With r2SCAN, we obtain for Cu6ZnAl5 (space group Immm, no. 71) a bulk modulus B0 of 135 GPa.
With r2SCAN, we obtain for K2SmMoO4(PO4) (space group Ibca, no. 73) (T/K = 300) a cubic-to-harmonic force ratio in percent at classical thermal displacements of 14.
With vdW-DF2, we obtain for ordered Cd0.4Zn0.6O (space group R-3m, no. 166) a calculated minimum direct energy gap of 0.388 eV. As measured, Cd0.4Zn0.6O (alloy, wurtzite, P63mc) has an optical gap of 2.95 eV (direct, electrodeposited polycrystalline film, optical transmission).
With evGW0@r²SCAN, we obtain for AuGaI4 (space group I-4, no. 82) a calculated minimum direct energy gap of 3.630 eV.
Calculations on Hf2ZrNi4Bi2Sb2 (space group I-42m, no. 121) with r2SCAN yield a formation energy of -0.53 eV atom⁻¹.
Calculations on YbC6 (space group P63/mmc, no. 194) with r2SCAN yield a bulk modulus B0 of 178 GPa.
With r²SCAN+rVV10, we obtain for C2H3CuN4 (space group P21/c) a N–H nearest-neighbor distance of 1.01 Å, a C–H nearest-neighbor distance of 1.08 Å, a C–N nearest-neighbor distance of 1.32 Å and a Cu–N nearest-neighbor distance of 1.92 Å.
Calculations on ordered Mg0.4Zn0.6S0.8Te0.2 (space group R3m, no. 160) (biaxially strained by -0.75% in the (0001) plane) with r2SCAN yield a min. optical phonon freq. at Γ (imag. as negative) of 29.41 cm^-1.
Calculations on Pu3SnH (space group Pm-3m, no. 221) with r2SCAN yield a Drude plasma frequency of 1.84 eV, a vF,rms of 0.96 ×10⁵ m/s, a figure of merit ρ0λ of 27.5 ×10⁻¹⁶ Ω m² and a transport spin polarisation of -63 %.
Calculations on Mo3AsP2 (space group P-62c, no. 190) with PET-OMat-S (machine-learned potential) yield a formation energy of -0.51 eV atom⁻¹.
With PET-MAD-S 1.6 (machine-learned potential), we obtain for Ca2SnO4 (space group Pbam, no. 55) (biaxially strained by +3% in the (010) plane) a volume of 13.4 Å3/atom. In the lab, unstrained Ca2SnO4 (Pbam) shows a volume of 13.02 Å³/atom (diffraction).
Calculations on I4/mmm Mn2Au (110) grown on R-3m Sb (01-15) with r²SCAN+rVV10 yield a work of separation per unit area of 1.11 J m⁻², a shortest nearest-neighbor distance across the interface of 2.63 Å and a contact potential of 0.371 eV.
With r2SCAN, we obtain for MgAg6Ge (space group P4/mmm) an unscreened Drude ħω_p of 6.81 eV, a lowest principal unscreened plasma frequency of 6.60 eV, a plasmonic FOM (−Re ε/Im ε) at 633 nm of 1.9, a solar energy absorption of an opaque layer of 22 %, a T_lum (film thickness 10 nm) of 37 % and a width of the hyperbolic region of 0.00 eV.
Calculations on Li2Tl2GeTe4 (space group Fmm2, no. 42) with PBEsol, with HSE06's band energies yield a relative contribution of acoustic phonons to the resistivity for conduction electrons, to the nearest 5 per cent of 5 %, a τm (electrons) of 10 fs, a mobility of electrons along the most favourable axis, calculated with full matrix elements of 42 cm² V⁻¹ s⁻¹, a thermopower magnitude at an electron density of 10¹⁸ cm⁻³ from the same model of 430 uV/K, a conduction-band density-of-states mass from the HSE06 band structure of 0.74 m_e and an electron weighted mobility μw (mobility × DOS mass^(3/2)) of 21 cm² V⁻¹ s⁻¹.
Calculations on a Ni interstitial (Ni_i) in glassy Si–N–O (40 at.% Si, 40 at.% N and 20 at.% O) (mean of the individual site values) with r2SCAN (remark: the same calculation in HSE06 failed its lab check in oxides; a learned potential made the glass) yield an ε(+2/+1) − Ev of 0.04 eV and an ε(+1/0) − Ev of 1.73 eV.
Calculations on C10S2Cl6 (space group Pc, no. 7) with r²SCAN+rVV10 shifted to the HSE06 gap yield a refractive index extrapolated to infinite wavelength of 2.10, an ε∞ of 4.41, a n(589 nm) of 2.29, a long-wavelength birefringence of 0.526, a double refraction for 589 nm light of 0.685 and an E_onset (direct absorption, α = 1/μm) of 2.73 eV.